With r²SCAN, we obtain for La8FeIn2 (space group C2/m) an E above hull of 62 meV atom⁻¹, an atomisation energy per atom of 3.94 eV/atom, a density of states at the Fermi level of 0.88 per eV per atom, a bare Sommerfeld coefficient of 22.9 mJ/(mol K²) and a density ρ of 6.68 g/cm^3.
With r²SCAN, we obtain for BaLa (space group P4/nmm, No. 129) an E above hull of 86 meV atom⁻¹, an atomisation energy per atom of 2.90 eV/atom, a density of states at the Fermi level of 1.21 per eV per atom, a bare Sommerfeld coefficient of 5.72 mJ/(mol K²) and a density ρ of 4.60 g/cm^3.
With r²SCAN, we obtain for GeO (germanium(II) oxide) (space group P2_12_12_1, No. 19) a heat capacity at constant volume (50 K) of 9.4 J/(mol K), a heat capacity at constant volume (100 K) of 20.6 J/(mol K), a heat capacity at constant volume (200 K) of 34.6 J/(mol K), a heat capacity at constant volume (298 K) of 41.2 J/(mol K), a heat capacity at constant volume (600 K) of 47.4 J/(mol K) and a heat capacity at constant volume (1000 K) of 49.0 J/(mol K).
With PBEsol+DMFT, we obtain for MoMn2Al (space group Fm-3m) (-4.5% biaxial strain in the (001) plane) an electronic heat capacity coefficient of 39.268 mJ/(mol K²).
Calculations on AlGa2V8 (space group C2/m, No. 12) with r²SCAN yield an E above hull of 63 meV atom⁻¹, an atomisation energy per atom of 4.46 eV/atom, a density of states at the Fermi level of 0.53 per eV per atom, a bare Sommerfeld coefficient of 13.8 mJ/(mol K²) and a density ρ of 6.23 g/cm^3.
With r²SCAN, we obtain for AgZn with palladium occupying 3 out of 10 silver sites and indium occupying 4 out of 10 zinc sites a volume change relative to the constituent elements of -6.24 %, a formation energy of -0.1852 eV/atom and an energy relative to the lowest-energy decomposition products of 0.0400 eV/atom.
With PBEsol+DMFT, we obtain for SrNiZnAl2 (space group I4mm) an electronic heat capacity coefficient of 7.735 mJ/(mol K²).
Calculations on AuMgPtSc (space group F-43m, No. 216) with r²SCAN yield a min. optical phonon freq. at Γ (imag. as negative) of 67.74 cm^-1, an orientation-averaged linear thermal expansion coefficient αL(300 K) of 14.28 ×10⁻⁶ K⁻¹, a Grüneisen constant γ at 300 K of 2.315, a constant-pressure heat capacity (Cp) at 300 K of 98.72 J/(mol K) and an entropy at 298.15 K of 160.32 J/(mol K).
Calculations on MgSc8 (space group Fmmm, No. 69) with r²SCAN yield an E above hull of 63 meV atom⁻¹, an atomisation energy per atom of 3.72 eV/atom, a density of states at the Fermi level of 0.75 per eV per atom, a bare Sommerfeld coefficient of 15.93 mJ/(mol K²) and a density ρ of 2.85 g/cm^3.
Calculations on MgPd9Y2 (space group P4/mmm, No. 123) with r²SCAN yield an E above hull of 13 meV atom⁻¹, an atomisation energy per atom of 4.64 eV/atom, a density of states at the Fermi level of 0.73 per eV per atom, a bare Sommerfeld coefficient of 20.8 mJ/(mol K²) and a density ρ of 9.70 g/cm^3.
With r²SCAN, we obtain for Mo2TaW (space group P4/mmm, No. 123) an entropy at 298.15 K of 121.52 J/(mol K).
With PBEsol+DMFT, we obtain for MoPtRuTa (space group Pmmm, No. 47) an electronic heat capacity coefficient of 7.612 mJ/(mol K²).
With r²SCAN, we obtain for pyrite-type silicon diphosphide (SiP2) (space group Pa-3, No. 205) a heat capacity at constant volume (50 K) of 3.9 J/(mol K), a heat capacity at constant volume (100 K) of 21.3 J/(mol K), a heat capacity at constant volume (200 K) of 49.5 J/(mol K), a heat capacity at constant volume (298 K) of 61.5 J/(mol K), a heat capacity at constant volume (600 K) of 71.1 J/(mol K) and a heat capacity at constant volume (1000 K) of 73.5 J/(mol K).
With r²SCAN, we obtain for Ba6Au3F (space group Cmc21) an E above hull of 33 meV atom⁻¹, an atomisation energy per atom of 3.43 eV/atom, a density of states at the Fermi level of 0.95 per eV per atom, a bare Sommerfeld coefficient of 22.5 mJ/(mol K²), a density ρ of 6.00 g/cm^3 and a SOC-corrected formation energy of -1.098 eV/atom.
Calculations on Ba3O12Ta4 (space group Im-3m, No. 229) with r²SCAN yield a phonon entropy at 50 K of 27 J/(mol K), a phonon entropy at 100 K of 103 J/(mol K), a phonon entropy at 200 K of 268 J/(mol K), a phonon entropy at 298 K of 407 J/(mol K), a phonon entropy at 600 K of 699 J/(mol K) and a phonon entropy at 1000 K of 931 J/(mol K).
With r²SCAN, we obtain for EuK3O8V2 (space group P2_1/m, No. 11) a phonon entropy at 50 K of 39 J/(mol K), a phonon entropy at 100 K of 120 J/(mol K), a phonon entropy at 200 K of 259 J/(mol K), a phonon entropy at 298 K of 363 J/(mol K), a phonon entropy at 600 K of 574 J/(mol K) and a phonon entropy at 1000 K of 743 J/(mol K).
With r²SCAN, we obtain for Au3In2 with platinum occupying 5 out of 12 gold sites and aluminum occupying 2 out of 8 indium sites (remark: it fails the test of stability) a volume change relative to the constituent elements of 0.49 %, a formation energy of -0.4190 eV/atom and an energy relative to the lowest-energy decomposition products of 0.0766 eV/atom.
Calculations on LaP2Rh2 (space group I4/mmm, No. 139) with r²SCAN yield an E above hull of 2 meV atom⁻¹, an atomisation energy per atom of 5.55 eV/atom, a density of states at the Fermi level of 0.43 per eV per atom, a bare Sommerfeld coefficient of 5.10 mJ/(mol K²) and a density ρ of 7.95 g/cm^3.
Calculations on HfSiO4 (hafnium orthosilicate) (space group P2_1/m, No. 11) with GGA-PBEsol yield a min. optical phonon freq. at Γ (imag. as negative) of 80.87 cm^-1, an orientation-averaged linear thermal expansion coefficient αL(300 K) of 7.338 ×10⁻⁶ K⁻¹, a Grüneisen constant γ at 300 K of 1.230, a constant-pressure heat capacity (Cp) at 300 K of 101.52 J/(mol K) and an entropy at 298.15 K of 93.06 J/(mol K). In experiments on HfSiO4 (I41/amd), the linear thermal expansion coefficient is 3.6 10⁻⁶/K (298 to 1573 K, XRD).
Calculations on Ca2MgSn8 (space group P4/mmm, No. 123) with r²SCAN yield an E above hull of 105 meV atom⁻¹, an atomisation energy per atom of 3.13 eV/atom, a density of states at the Fermi level of 0.41 per eV per atom, a bare Sommerfeld coefficient of 10.8 mJ/(mol K²), a density ρ of 5.89 g/cm^3 and a SOC-corrected formation energy of -0.228 eV/atom.
Calculations on SSe2Sr3 (space group P-3m1, No. 164) with r²SCAN yield a min. optical phonon freq. at Γ (imag. as negative) of 79.78 cm^-1, an orientation-averaged linear thermal expansion coefficient αL(300 K) of 13.56 ×10⁻⁶ K⁻¹, a CTE perpendicular to c at 300 K of 13.59 ×10⁻⁶ K⁻¹, a c-axis coefficient of thermal expansion (CTE) at 300 K of 13.52 ×10⁻⁶ K⁻¹, a Grüneisen constant γ at 300 K of 1.431 and a constant-pressure heat capacity (Cp) at 300 K of 146.88 J/(mol K).
With PBEsol+DMFT, we obtain for Al4Co6Ir4NiPt (space group Fmmm, No. 69) an electronic heat capacity coefficient of 97.28 mJ/(mol K²).
Calculations on Y3Rh4Sn4 (space group Immm) with r²SCAN yield an E above hull of 147 meV atom⁻¹, an atomisation energy per atom of 5.03 eV/atom, a density of states at the Fermi level of 0.52 per eV per atom, a bare Sommerfeld coefficient of 13.4 mJ/(mol K²), a density ρ of 8.10 g/cm^3 and a SOC-corrected formation energy of -0.740 eV/atom.
Calculations on GaAlSb2 (space group R3m) with r²SCAN+rVV10, quasi-harmonic to first order, at constant pressure, with the electrons' part, if any yield a heat capacity at constant pressure at 300 K (r2SCAN) of 93.2 J/(mol K).